Calculated properties

VWCr2 (space group Fm-3m); r2SCAN; real relative permittivity (n² − k²) at 633 nm: 17; imaginary part of the dielectric function at 633 nm: 34
La12Co5Ni (space group C2/m); r²SCAN+rVV10; net spin moment: 0.07 μ_B/atom
InGaAt6 (space group C2); RS-DDH+SOC; calculated E_g (direct): 0.873 eV
CsScSe4 (space group P4/nbm); r²SCAN+rVV10; energy offset between the first and second valence bands: 0.87 eV
La5SnSb4 (space group I4/m); r²SCAN+rVV10; ⟨ε_2^inter⟩ (800–2500 nm): 13
trirutile LiFe2F6 (space group P42nm), temp. 300 K; r²SCAN+U; size of cubic forces relative to harmonic forces in per cent for classical thermal motion: 23; four-phonon percentage of the total scattering rate of heat-carrying phonons: 10; percentage contribution of tunneling to thermal conductivity: 16
Zr5N6 (0001) (space group P-3m1); r2SCAN (remark: on (0001), O next to Zr, H to N and Zr); E_a(H2O* dissociation, r2SCAN): 0.47 eV; r²SCAN transition state energy for dissociative chemisorption of H2O: -0.02 eV
CsSnMoF6 (space group Imma); r²SCAN+U; electron density-of-states effective mass: 1.0 m_e; 300 K effective density of conduction-band states N_C: 2.6e+19 per cm³; ΔE to next CB (same spin): 0.48 eV; m_h: 1.7 m_e; valence band DOS mass: 1.8 m_e; effective density of states for holes at T = 300 K: 6.1e+19 per cm³
MgSi on amorphous Al2O3; r2SCAN (remark: a learned potential made the glass; this method failed a lab check: effective work function on HfO₂); effective work function: 3.37 eV
LiCaYBr6 (space group P-31c), Ca-site Tm (TmCa); r²SCAN+rVV10 with HSE06 band edges (remark: further charges may be stable); number of unpaired non-4f electrons (q = +1): 0.00; number of unpaired non-4f electrons (q = 0): 1
Pb5Sn2Te7 (space group Immm), ordered, space group Immm, 29% unlike pairs; OFR2; calculated E_g (direct): 0.645 eV
AgMgIrF6 (space group P-31c); r2SCAN; incompressibility K: 51.0 GPa
C11H13NO3S (space group P-1); r²SCAN+rVV10; effective mass m_n* for electrons 11° away from [1−10]: 5.2 m_e; effective mass m_n* for electrons 8° away from [110]: 8.4 m_e; effective mass of electrons at an angle of 11° to the normal of the ab plane: 24 m_e
Ta4W (space group R-3m); optB88-vdW; calculated E_gap: 0.00 eV
Fe4OF7 (space group Cm); r²SCAN+U; calculated E_gap: 1.11 eV
TiCu2Al (space group Fm-3m), biaxially strained by +1.6% in the (001) plane; EAM (force field); V/N: 14.5 Å^3/atom; vs lab value: unstrained TiCu2Al (Fm-3m): volume 13.66 Å³/atom (diffraction)